Germanium replacing molybdenum (Ge_Mo) in La2MoO6 (space group I4_1/acd, No. 142) (1/4 substitution) was studied in DFT (r2SCAN), where its lattice constant a equals 5.793 Å, its lattice constant c equals 32.03 Å, its mean distance from the doped site to its 4 nearest neighbours equals 1.766 Å and its change in volume per atom equals -0.523 %.

Within DFT (r2SCAN), aluminum replacing silicon (Al_Si) (6-fold site) in Ni3Si4 (space group R-3m, No. 166) (1/16 substitution) is found to have a lattice constant a of 3.616 Å, a lattice constant c of 23.80 Å, a mean distance from the doped site to its 6 nearest neighbours of 2.492 Å and a change in volume per atom of 0.550 %.

Within DFT (r2SCAN), Ge5Si7 (space group P2, No. 3) is found to have a lattice constant a of 5.535 Å, a lattice constant b of 5.534 Å and a lattice constant c of 8.731 Å.

Al (space group Fm-3m, No. 225) ([111] axis strained uniaxially by -1.2%) was studied in DFT (r2SCAN), where its lattice constant a equals 3.988 Å, its density equals 2.826 g/cm³, its mean distance to the nearest neighbour equals 2.805 Å, its shortest distance from Al to its first shell of neighbours equals 2.805 Å, its longest distance from Al to its first shell of neighbours equals 2.835 Å and its mean transverse strain equals 0.371 %. Measurements on unstrained Al (Fm-3m) find a density of 2.7 g/cm³ (cast). Measurements on unstrained Al (fcc, Fm-3m) find a = 4.049 Å (293 K, 99.996% purity).

alpha-Bi2Mo3O12 was studied in vdW-DF-cx, where its lattice constant a equals 7.711 Å, its lattice constant b equals 11.370 Å, its lattice constant c equals 11.853 Å and its cell angle β equals 114.92 degrees.

Within DFT (r2SCAN), NiTe (space group R3m) is found to have a lattice constant a of 10.48 Å, a lattice constant c of 3.621 Å, a density of 8.085 g/cm³, a mean distance to the nearest neighbour of 2.546 Å and a shortest distance between two atoms of 2.546 Å. Experiment gives NiTe (imgreite, P63/mmc) a density of 8.47 g/cm³ (calculated from X-ray cell).

Na3NiF6 (space group P21/c) was studied in hybrid DFT (HSE06), where its lattice constant a equals 5.423 Å, its lattice constant b equals 5.755 Å and its lattice constant c equals 9.403 Å. When it is measured, a = 5.44, b = 5.67 Å (diffraction, on the paper's own axes).

Within hybrid DFT (HSE06), rock-salt ClRb (space group Fm-3m, No. 225) is found to have a lattice constant a of 6.660 Å. As measured, it has a = 6.58 Å (rock-salt, 298 K).

Within DFT (r2SCAN), Ba3ClInS4 (space group I4/mcm, No. 140) is found to have a lattice constant a of 8.442 Å and a lattice constant c of 14.525 Å. As measured, it has a = 8.361, c = 14.381 Å (296 K, diffraction).

Zinc replacing aluminum (Zn_Al) (next to 8 Al and 4 V) in Al2V (space group Fddd, No. 70) (1/32 substitution) was studied in DFT (r2SCAN), where its lattice constant a equals 5.395 Å, its lattice constant b equals 5.395 Å, its lattice constant c equals 23.65 Å, its mean distance from the doped site to its 12 nearest neighbours equals 2.710 Å and its change in volume per atom equals -0.239 %.

GaIrRhZn (space group F-43m, No. 216) was studied in DFT (r2SCAN), where its lattice constant a equals 5.997 Å, its density equals 13.25 g/cm³, its mean distance to the nearest neighbour equals 2.597 Å, its shortest distance from Ga to its first shell of neighbours equals 2.597 Å and its longest distance from Ga to its first shell of neighbours equals 2.597 Å.

ClCsF2 (space group Pnnm, No. 58) was studied in DFT (r2SCAN), where its lattice constant a equals 5.543 Å, its lattice constant b equals 7.642 Å and its lattice constant c equals 4.982 Å.